HgZnSe2 [P-4m2, tetragonal] by Stillinger-Weber (force field) -> compression modulus 58 GPa
AuCo5 [Cmmm, orthorhombic] by DFT-PBEsol -> mean atomic volume 11.5 Å³ per atom
amorphous La0.8Sc0.2O1.5 on 4H-SiC by DFT (r2SCAN) (remark: a learned potential made the glass) -> gate insulator density ρ_ins 5.677 g/cm3, electronic contribution to the insulator's dielectric constant 4.173
BaZnBO3F [P-6, hexagonal], Fe-for-Zn substitution (Fe_Zn) by DD-RSH-CAM -> (0/+1) level relative to the valence band maximum 4.54 eV, (0/+1) level's depth below the conduction band minimum 3.21 eV
AlAu2Sc [Fm-3m, cubic], Ga-for-Al substitution (Ga_Al), 1 out of 8 by DFT-PBEsol -> substitutional energy 0.33 eV
MgZn5Ga2 [Immm] by DFT (r2SCAN) -> width of the photon-energy range with hyperbolic dispersion 0.00 eV, avg. Im ε_inter for λ from 800 to 2500 nm 53
Pd6Y2As3 [P-62m, hexagonal] by DFT (r2SCAN) -> average QTAIM charge of Y 1.83 e, average QTAIM charge of Pd -0.41 e, average QTAIM charge of As -0.41 e
Na4HgP2 [R-3m], +1.5% uniaxial strain along [0001], other dimensions held by PBEsol+D3(BJ) -> orientationally averaged effective hole mass (harmonic average) 0.733 m_e
HgPtSr2 [R3m, rhombohedral] by PET-MAD-S 1.6 (machine-learned potential) -> compression modulus 34 GPa
monolayer PtTeS stacked on monolayer PtSeTe by HSE06 with r2SCAN's spin-orbit shift (remark: unreliable, as it has next to no gap) -> theoretical bandgap of the bottom layer 1.131 eV, theoretical bandgap of the top layer 1.230 eV
Ti6MnSe2 [P-62m] by DFT (r2SCAN) -> Fermi-level DOS projected onto Ti 3d orbitals (per eV per Ti atom) 0.75, Fermi-level DOS projected onto Mn 3d orbitals (per eV per Mn atom) 0.52, Fermi-level DOS projected onto Se 4p orbitals (per eV per Se atom) 0.032
Ga3Fe10LaC [Fmm2, orthorhombic] by DFT (r2SCAN) -> E_form -0.13 eV/atom
orthorhombic inverse perovskite Ca3SiO [Pnma, orthorhombic], uniaxially strained by -2.25% along [100] by MACE-MPA-0 (machine-learned potential) -> mean atomic volume 21.3 Å³ per atom; vs measured: unstrained Ca3SiO (Pnma): volume 20.98 Å³/atom (diffraction)
IrPTe [Pbca, orthorhombic] by hybrid DFT (HSE06) -> theoretical direct band gap 1.60 eV, theoretical energy gap including spin-orbit interaction 1.53 eV, theoretical lowest direct energy gap with spin–orbit effects 1.60 eV
Sr5In4Al [P4/mmm] by DFT (r2SCAN) -> In 5s PDOS per atom integrated over occupied states 1.6, centroid of the occupied In 5s PDOS (EF = 0) -5.17 eV, In 5p PDOS per atom integrated over occupied states 2.6, centroid of the occupied In 5p PDOS (EF = 0) -1.21 eV, Al 3p PDOS per atom integrated over occupied states 2.6, centroid of the occupied Al 3p PDOS (EF = 0) -1.13 eV
Au6Mg3Sr2 [R-3c, rhombohedral] by DFT (r2SCAN) -> bulk resistivity times mean free path along the axis where the product is largest 22.5 ×10⁻¹⁶ Ω m²
AlCuPd2 [P4/mmm, tetragonal] by DFT (r2SCAN) -> average QTAIM charge of Pd -1.05 e, average QTAIM charge of Cu 0.15 e, average QTAIM charge of Al 1.95 e
CoNb3Zr [R3m, rhombohedral] by revTPSS -> theoretical bandgap energy 0.00 eV
Sc2Ta3C4 [C2/m] by DFT (r2SCAN) -> interband contribution to ε2 at 3 eV 11, interband contribution to ε2 at 5 eV 9.9
GaN [P4_2/mnm, tetragonal] by HSEsol -> theoretical bandgap energy 3.11 eV; vs measured: GaN (P63mc): band gap 3.42 eV (direct)
ZrHfO4 [Cmmm, orthorhombic] by DFT (r2SCAN) -> gravimetric heat capacity (T = 300 K) 0.349 kJ/(kg K)
MnPd(001)/Au(100) interface by r2SCAN+rVV10 -> work per unit area to separate the interface into two free surfaces 3.83 J/m2, smallest cross-interface atomic separation 2.75 Å, work function difference (film minus the substrate) -0.876 eV
double perovskite CrSr2SbO6 [I4/m, tetragonal] by r2SCAN+U -> E_hull 0.0 meV/atom, density 6.03 g/cm3, ΔHf (incl. SOC) -2.614 eV/atom
LaCa2Ba [R3m, rhombohedral] by DFT (r2SCAN) -> free-carrier plasma frequency 1.22 eV, square root of the mean-square Fermi velocity 2.50 ×10⁵ m/s, electrical resistivity times electron MFP 86.4 ×10⁻¹⁶ Ω m², minimum plasma frequency 0.62 eV, largest principal plasma frequency 1.43 eV, product of bulk resistivity and mean free path (ρ0λ) along the optimal axis 63.7 ×10⁻¹⁶ Ω m²
LuClAt2 [R3m, rhombohedral] by TASK -> electron band mass 0.68 m_e
CrTlH2Cl8 [P-1, triclinic] by r2SCAN+U+rVV10 -> E_form -0.91 eV/atom
CaB2H8 [Pmna, orthorhombic] by DFT (r2SCAN) -> theoretical direct band gap 1.28 eV
HfMgBi2O6 [P2_1/c, monoclinic], Mg 2p XPS peak, reference: magnesium, in space group 194 by DFT (r2SCAN) -> binding energy with respect to the top of the valence band 48.35 eV, core-electron binding energy shift (ΔCEBE) -1.15 eV, initial-state component of the XPS chemical shift -3.12 eV, final-state contribution to the core-level shift 1.97 eV
LiSiH6I [P1] by r2SCAN+rVV10 -> main component Vzz of the EFG tensor at I -12.2 ×10²¹ V/m², ηQ(I) 0.15, magnitude of CQ(I) 203 MHz, highest nuclear quadrupole resonance frequency of iodine 60.6 MHz
Zn3Cr [I4/mmm, tetragonal] by DFT (r2SCAN) -> Fermi-level DOS projected onto Cr 3d orbitals (per eV per Cr atom) 0.56, Fermi-level DOS projected onto Zn 3d orbitals (per eV per Zn atom) 0.008
In2Se2S [Cc, monoclinic], (100)-oriented surface by r2SCAN+rVV10 (remark: may be polar) -> γ_surf 0.55 J/m2
Zn15Mg2Y2 [R-3m, rhombohedral] by DFT (r2SCAN) -> Fermi-level DOS projected onto Y 4d orbitals (per eV per Y atom) 0.75, Fermi-level DOS projected onto Zn 3d orbitals (per eV per Zn atom) 0.006